Calculated properties

Compound	Symmetry	Case	experiment	Functional	Remark	Result
Ir6Sn5B2	P-62m	-	-	r²SCAN	-	heat capacity at constant pressure at 300 K 302 J/(mol K); specific heat at 300 K 0.170 J/(g K); electrons part of heat capacity 1 J/(mol K)
full-Heusler Ni2MnAl	-	-	-	r²SCAN	-	isochoric heat capacity (50 K) 14.0 J/(mol K); isochoric heat capacity (100 K) 47.6 J/(mol K); isochoric heat capacity (200 K) 80.0 J/(mol K); isochoric heat capacity (298 K) 90.0 J/(mol K); isochoric heat capacity (600 K) 97.2 J/(mol K); isochoric heat capacity (1000 K) 98.8 J/(mol K)
YPt2GeSi	P4/nmm	-	-	r²SCAN	-	energy above hull 0.0 meV/atom; cohesive energy 5.87 eV/atom; states at Fermi level 0.49 per eV per atom; unenhanced Sommerfeld coefficient 5.75 mJ/(mol K²); density 10.82 g/cm³; formation energy with spin-orbit coupling -1.047 eV/atom
Cu3Al2NiO6	C2/m	-	-	PBEsol+DMFT	-	electronic heat capacity coefficient γ 7.73 mJ/(mol K²)
LaAlSi2	P-3m1	-	-	r²SCAN	-	energy above hull 0.0 meV/atom; cohesive energy 4.78 eV/atom; states at Fermi level 0.29 per eV per atom; unenhanced Sommerfeld coefficient 2.68 mJ/(mol K²); density 4.24 g/cm³
Ca2Co2N3	C2/m	at 20 GPa	-	PBEsol+DMFT	-	electronic heat capacity coefficient γ 15.141 mJ/(mol K²)
PtNi2Si3	P4/mmm	-	-	PBEsol+DMFT	-	electronic heat capacity coefficient γ 3.900 mJ/(mol K²)
LaZnGa3	I4mm	-	-	r²SCAN	-	energy above hull 0.0 meV/atom; cohesive energy 3.37 eV/atom; states at Fermi level 0.25 per eV per atom; unenhanced Sommerfeld coefficient 2.90 mJ/(mol K²); density 6.92 g/cm³
Ta2RuN3	P-62m	(10-10) surface plane, 8.9 Å film	-	PBEsol+DMFT	-	electronic heat capacity coefficient γ 8.208 mJ/(mol K²)
CaIn2SnTe4	P2/m	-	-	r²SCAN+rVV10	-	vibrational entropy (50 K) 82.4 J/(mol K); vibrational entropy (100 K) 186.4 J/(mol K); vibrational entropy (200 K) 314.4 J/(mol K); vibrational entropy (298 K) 392.0 J/(mol K); vibrational entropy (600 K) 529.6 J/(mol K); vibrational entropy (1000 K) 631.2 J/(mol K)
HfRh2Ag	P4/mmm	-	-	r²SCAN	-	energy above hull 106 meV/atom; cohesive energy 5.59 eV/atom; states at Fermi level 0.85 per eV per atom; unenhanced Sommerfeld coefficient 8.00 mJ/(mol K²); density 12.96 g/cm³; formation energy with spin-orbit coupling -0.564 eV/atom
BaBiO2I	Cmcm	-	-	r²SCAN	-	vibrational entropy (50 K) 32.5 J/(mol K); vibrational entropy (100 K) 75.0 J/(mol K); vibrational entropy (200 K) 136.5 J/(mol K); vibrational entropy (298 K) 179.0 J/(mol K); vibrational entropy (600 K) 261.0 J/(mol K); vibrational entropy (1000 K) 323.5 J/(mol K)
Ti4SnON2	P-6m2	-	-	r²SCAN	-	energy above hull 52 meV/atom; cohesive energy 6.03 eV/atom; states at Fermi level 0.53 per eV per atom; unenhanced Sommerfeld coefficient 9.92 mJ/(mol K²); density 6.12 g/cm³; formation energy with spin-orbit coupling -1.725 eV/atom
BiMgIrO6	P-31c	-	-	r²SCAN	-	vibrational entropy (50 K) 14.4 J/(mol K); vibrational entropy (100 K) 44.1 J/(mol K); vibrational entropy (200 K) 112.5 J/(mol K); vibrational entropy (298 K) 174.6 J/(mol K); vibrational entropy (600 K) 309.6 J/(mol K); vibrational entropy (1000 K) 419.4 J/(mol K)
MoPt2-type CrNi2	Immm	-	-	r²SCAN	-	energy above hull 12 meV/atom; cohesive energy 4.25 eV/atom; states at Fermi level 0.92 per eV per atom; unenhanced Sommerfeld coefficient 6.48 mJ/(mol K²); density 8.44 g/cm³
CrPt5	P4/mmm	(110) surface plane, 3.8 Å film	-	PBEsol+DMFT	-	electronic heat capacity coefficient γ 57.270 mJ/(mol K²)
V10Ga6C	P-31m	-	-	r²SCAN	-	energy above hull 7 meV/atom; cohesive energy 4.55 eV/atom; states at Fermi level 0.63 per eV per atom; unenhanced Sommerfeld coefficient 25.2 mJ/(mol K²); density 6.91 g/cm³
CrF2 (chromium difluoride)	P21/c	-	heat capacity = 64.77 J/(mol K) (298.15 K, low-temperature calorimetry)	r²SCAN+U	-	isochoric heat capacity (50 K) 13.5 J/(mol K); isochoric heat capacity (100 K) 32.7 J/(mol K); isochoric heat capacity (200 K) 54.3 J/(mol K); isochoric heat capacity (298 K) 63.6 J/(mol K); isochoric heat capacity (600 K) 71.7 J/(mol K); isochoric heat capacity (1000 K) 73.5 J/(mol K)
K2CuBr3	Pnma	-	-	r²SCAN+rVV10	-	isochoric heat capacity (50 K) 79.8 J/(mol K); isochoric heat capacity (100 K) 123.6 J/(mol K); isochoric heat capacity (200 K) 142.2 J/(mol K); isochoric heat capacity (298 K) 146.4 J/(mol K); isochoric heat capacity (600 K) 148.8 J/(mol K); isochoric heat capacity (1000 K) 149.4 J/(mol K)
NiPd6Cu	P4/mmm	-	-	r²SCAN	-	cohesive energy 4.16 eV/atom; states at Fermi level 1.06 per eV per atom; unenhanced Sommerfeld coefficient 20.08 mJ/(mol K²); density 11.2 g/cm³
amorphous ZrSiLaOx (Zr:Si:La = 55:37:8)	-	-	-	r²SCAN+rVV10	a learned potential made the glass	vibrational entropy at 300 K 2.10 k_B per atom; zero-point energy 80.4 meV/atom
wurtzite aluminum arsenide (AlAs)	-	-	AlAs (cubic, F-43m): standard entropy = 60.2 J/(mol K) (298 K)	PET-OMAD-S (machine-learned potential)	-	entropy at 298.15 K 56.90 J/(mol K)
NiCu	Pm-3m	-	-	PBEsol+DMFT	-	electronic heat capacity coefficient γ 16.928 mJ/(mol K²)
Y2Zr3Ge4	P21/c	-	-	r²SCAN	-	energy above hull 0.0 meV/atom; cohesive energy 5.52 eV/atom; states at Fermi level 0.61 per eV per atom; unenhanced Sommerfeld coefficient 12.87 mJ/(mol K²); density 6.53 g/cm³